Computed values

NaSi₃BO₈ (P1̄) | r2SCAN | electronic permittivity: 2.46 | ionic permittivity: 3.29 | refractive index: 1.57 | birefringence: 0.014 | reflectance below the gap: 0.049 | electronic polarisability: 11.5 Å³ per formula unit; vs observed: refractive index 1.554 (at 589 nm, least principal value, immersion on a universal stage in white light)